[hybrid DFT (HSE06)] rhombohedral Tl3UPu3Te8 [R-3m]: calculated band-gap energy = 1.2 eV
[BEEF-vdW] ScAuAgGa, (110) slab, about 9 Å thick: calculated band-gap energy = 0.0 eV
[DFT (LDA)] rhombohedral NaNCO [R3m]: calculated band-gap energy = 4.2 eV
[hybrid DFT (HSE06)] WNbSeTe3 [P3m1]: calculated band-gap energy = 0.0 eV
[hybrid DFT (HSE06)] tetragonal Al2Se5 [I4/m]: calculated band-gap energy = 2.4 eV
[hybrid DFT (HSE06)] AlB2-type HfB2, +1% uniaxial strain along [1-100]: calculated band-gap energy = 0.0 eV; vs measured: unstrained HfB2 (P6/mmm): band gap 0 eV (a metal, no gap)
[DFT-PBEsol] monoclinic TaNbAsSb [Cm]: calculated band-gap energy = 0.0 eV
[hybrid DFT (HSE06)] monoclinic SrHf2F10 [C2/c]: calculated band-gap energy = 9.0 eV
[hybrid DFT (HSE06)] Cu2ZnGe0.5Sn0.5S4 [I-42m], random-alloy phase: calculated band-gap energy = 1.4 eV; vs measured: undoped Cu2ZnGe0.5Sn0.5S4 (alloy, I-4): band gap 1.9 eV (spectroscopic ellipsometry at room temperature)
[hybrid DFT (HSE06)] monoclinic FeHC5O4 [C2/m]: calculated band-gap energy = 1.5 eV
[DFT (LDA)] orthorhombic BaS3 [Aea2], +1.2% uniaxial strain along [010]: calculated band-gap energy = 0.8 eV; vs measured: BaS3 (P-421m): band gap 2.51 eV (nanostructure, diffuse reflectance)
[hybrid DFT (HSE06)] monoclinic AmWO4 [C2/c]: calculated band-gap energy = 0.9 eV
[hybrid DFT (HSE06)] orthorhombic BeCdSeTe [Pmm2]: calculated band-gap energy = 1.8 eV
[DFT (r2SCAN)] PbTaSbO6 [P312]: calculated band-gap energy = 2.3 eV
[hybrid DFT (HSE06)] tetragonal Ni11Ge2Te4 [P4mm]: calculated band-gap energy = 0.0 eV
[optB86b-vdW] CO2 [Ima2]: calculated band-gap energy = 4.1 eV